First-principles data

## SrCa3Ge2 [Pmc21, No. 26]
r2SCAN results
me* (DOS): 0.38 m₀
effective conduction band density of states (300 K): 5.8e+18 cm⁻³
energy offset of the second conduction band from the first: 0.65 eV
hole effective mass mp*: 0.62 m₀
effective hole mass for density of states calculations: 1.3 m₀
hole effective density of states (Nv) at room temperature: 3.6e+19 cm⁻³

## YPd7Ge2 [I4/mmm]
r2SCAN results
unscreened plasma frequency: 3.99 eV
vF,rms: 6.13 ×10⁵ m/s
ρλ: 20.4 ×10⁻¹⁶ Ω m²
minimum plasma energy ħω_p: 3.82 eV
largest principal value of ωp: 4.08 eV
ρ × λ (best axis): 19.9 ×10⁻¹⁶ Ω m²

## magnesium aluminum oxide [P3m1, No. 156]
r2SCAN results
main Raman peak position: 410 1/cm
area % of the strongest Raman peak: 37
average electronic dielectric constant: 2.92
experimental value: MgAl2O4 (Fd-3m): electronic permittivity 2.77 (300 K, infrared reflectance)

## C12H13IN2O4 [P21, No. 4]
r²SCAN+rVV10 results
dNN(C–I): 2.10 angstrom

## Ba5BiSbO2 [P4/mmm, No. 123]
r²SCAN + spin-orbit coupling results
r²SCAN energy gap with spin-orbit interaction: 0.33 eV

## tetragonal Ba4Sb2O (101)/triclinic Mg2V2O7 (010) interface
r²SCAN+rVV10 with HSE06 band edges results
valence band offset ΔEv (positive if lower in the substrate): 3.58 eV
conduction band offset ΔEc (positive if lower in the substrate): 0.311 eV

## Pd2Zn [I4/mmm]
r2SCAN results
shear elastic modulus: 56.5 GPa
Young's modulus E: 152 GPa
Poisson's ratio σ: 0.35
density ρ: 10.8 g cm⁻³
B: 166 GPa
universal elastic anisotropy index: 1.4

## BiCoMn2O6 [P21/m, No. 11]
r²SCAN+U+rVV10 results
largest atomic magnetic moment: 3.29 μ_B
μ0M: 0.00 T
energy change from FM to the most stable non-FM ordering: -16 meV per magnetic atom